Computed values

In the lab, AgSbTe2 (P4/mmm) shows a volume of 27.91 Å³/atom (293 K, diffraction). Calculations on tetragonal silver antimony telluride (AgSbTe2) [#122] with r2SCAN+rVV10 yield a volume of 26.8 A^3/atom. With HSE06@PBE, we obtain for tetragonal SnHfSe4 [#82] a calculated smallest valence-to-conduction band gap at the same k-point of 2.004 eV. Calculations on cubic radium iodide (RaI2) [#225] with r2SCAN+rVV10 yield a total magnetic moment per atom of 0.00 μ_B/atom. Calculations on L12 InPt3 [Pm-3m] with GGA-PBE yield a near-Fermi-level density of states (DOS, window half-width ≈ 0.2 eV) of 0.778 states/eV per atom and an average band velocity magnitude at EF of 3.847 10⁵ m/s. With MS2, we obtain for cubic Al6ScLi [#225] a near-Fermi-level density of states (DOS, window half-width ≈ 0.4 eV) of 0.323 states/eV per atom. Measurements on CdZnSe2 (alloy, F-43m) find a band gap of 2.1 eV (experimental value quoted from Adachi's 2009 compilation). With HSE, we obtain for CdZnSe2 [P3m1] a calculated smallest valence-to-conduction band gap at the same k-point of 1.792 eV. With r²SCAN, we obtain for orthorhombic molybdenum nickel boride (Mo2NiB2) [#71] a total magnetic moment per atom of 0.00 μ_B/atom. With PET-MAD-S 1.6 (machine-learned potential), we obtain for AlB2-type HfB2 [P6/mmm] (at 2.5 GPa) a min. optical phonon freq. at Γ (imag. as negative) of 435.7 cm^-1. Calculations on MnRhIr [I4mm] with r²SCAN yield a volume of 13.7 A^3/atom. Calculations on orthorhombic PdAg2Cl6 [#58] with r²SCAN yield a total magnetic moment per atom of 0.00 μ_B/atom. Calculations on a (110)-oriented α′-FeCo surface (slab thickness = 12.1 Å) with MEAM (force field) yield a surface energy of 2.47 J m⁻². Calculations on orthorhombic Ni5SrP3 [#63] with r²SCAN yield a volume of 13.4 A^3/atom. Calculations on tetragonal NiThP [#109] with BEEF-vdW yield a ΔHf of -1.22 eV/atom. With r²SCAN, we obtain for orthorhombic CrHfSi [#62] a mass per unit volume of 9.04 g/cc, a formation energy ΔEcp relative to the most competing phases of -27 meV/atom, a cohesive energy of 5.44 eV/atom and a Fermi-level density of states of 0.53 per eV per atom. Calculations on tetragonal PdBa2O4 [#139] with r²SCAN yield a width of the transparency window above the lowest plasmon of 0.00 eV, a width of the photon-energy interval showing hyperbolic behaviour of 0.84 eV, a chroma C* of 28, a CIELAB L* of 58, an a* value of 14 and a CIE 1976 colour parameter b* of 24. When CuAu (fcc, Fm-3m) at ambient pressure is measured, the Young's modulus is 102.97 GPa (polycrystal). With PET-OMAD-S (machine-learned potential), we obtain for L10 CuAu [#123] (under 9 GPa) an isotropic shear modulus μ (Hill approximation) of 51.68 GPa, a polycrystalline Young's modulus (Hill) of 143.0 GPa, an elastic stiffness c11 of 263.8 GPa, an elastic stiffness c12 of 173.9 GPa, an elastic stiffness c13 of 187.8 GPa and an elastic stiffness c33 of 216.8 GPa.